First-principles data

When Nb on Ti's site in tetragonal PbTiO3 (P4mm) is calculated with DFT-HSE06 (remark: further charges may be stable), the zero phonon line (hole capture at charge 0) is 2.52 eV, the relaxation energy (hole capture at charge 0) is 0.50 eV, the mean phonon energy (hole capture at charge 0) is 86 meV, the lower bound on the Huang Rhys factor (hole capture at charge 0) is 5.8, the classical barrier to nonradiative capture (hole capture at charge 0) is 2.05 eV and the emission peak if radiative (hole capture at charge 0) is 2.02 eV.
When double perovskite La2MgZrO6 is calculated with DFT-r2SCAN (remark: without LO-TO splitting), the top optical phonon is 678 cm⁻¹.
When Li2In3AlGe2Sb2 (C2, #5) is calculated with DFT-r2SCAN, the calculated band gap is 0.39 eV.
We ran r²SCAN+U on Ra2Cu(OH)6 (P2_1/c, #14) and found that its field gradient Vzz (Ra) is -12.5 ×10²¹ V/m², its field gradient's asymmetry (Ra) is 0.82, its field gradient Vzz (Cu) is -9.29 ×10²¹ V/m², its field gradient's asymmetry (Cu) is 0.08, its quadrupole coupling size (Cu) is 49.4 MHz and its highest NQR line (Cu) is 24.7 MHz.
When 99Ru Mössbauer spectroscopy of Rb2LiRuF6 (Fm-3m, #225) is calculated with DFT-r2SCAN, the isomer shift against Ru metal (Ru) is -0.77 mm/s, the quadrupole coupling (Ru) is -1.82 mm/s, the field gradient Vzz (Ru) is -23.4 ×10²¹ V/m² and the field gradient's asymmetry (Ru) is 0.00.
We ran DFT-r2SCAN on AgAu3 (P6_3/mmc, #194) and found that its calculated band gap with spin-orbit coupling is 0.00 eV.
When zinc-blende ZnPo is calculated with r²SCAN+rVV10, the bulk over shear modulus is 2.25, the longitudinal sound speed is 3.11 km/s, the transverse sound speed is 1.64 km/s, the mean sound speed is 1.84 km/s, the Debye temperature is 174 K and the minimum lattice thermal conductivity is 0.36 W/(m K).
When A15 Cr3Pt is calculated with DFT-PBEsol, the volume is 12.3 Å³ per atom. Experimentally, it has a volume of 13.03 Å³/atom (diffraction).